We ran HSE06 hybrid DFT on PbB2O4 (lead metaborate) (Pccn, no. 56) and found that its theoretical band gap is 4.71 eV. We ran HSE06 hybrid DFT on Zn3P2S8 (P-4n2, no. 118) and found that its theoretical band gap is 3.56 eV. In the lab, it shows a band gap of 3.12 eV (optical). When LiCaCrF6 (P312) is calculated with HSE06 hybrid DFT, the theoretical band gap is 5.98 eV. We ran HSE06 hybrid DFT on Li2HgSiS3Se (P1, no. 1) and found that its theoretical band gap is 3.37 eV. When scheelite-type strontium molybdate (I41/a, no. 88) is calculated with HSE06 hybrid DFT, the theoretical band gap is 5.25 eV. We ran HSE06 hybrid DFT on K2MnSe2S (P-1, no. 2) and found that its theoretical band gap is 0.91 eV. We ran GW (G0W0 from r²SCAN) on AgZn2GaSe4 (I-42m) and found that its theoretical band gap is 1.99 eV. When MgSi3 (P-3, no. 147) is calculated with r2SCAN meta-GGA, the theoretical band gap is 0.06 eV. When BiP2O6 (Cmcm) is calculated with HSE06 hybrid DFT, the theoretical band gap is 0.00 eV. We ran HSE06 hybrid DFT on Mg2TeSe (I-42d, no. 122) and found that its theoretical band gap is 3.27 eV. When WNiGa (P-62m, no. 189) is calculated with r2SCAN meta-GGA, the theoretical band gap is 0.00 eV. We ran r²SCAN+rVV10 on BaAgBiTe3 (P21/m, no. 11) and found that its theoretical band gap is 0.97 eV. When Cs3TlF6 (I4/mmm, no. 139) is calculated with HSE06 hybrid DFT, the theoretical band gap is 5.12 eV. When C2H5O3Re (P21/c, no. 14) is calculated with B1WC, the theoretical band gap is 5.09 eV. We ran r²SCANh on ZnAl2S4 (zinc thioaluminate) (Pc, no. 7) and found that its theoretical band gap is 4.53 eV. Experimentally, ZnAl2S4 (spinel, Fd-3m) has a band gap of 3.42 eV. We ran r2SCAN meta-GGA on YCu12 (I4/mmm, no. 139) and found that its theoretical band gap is 0.00 eV.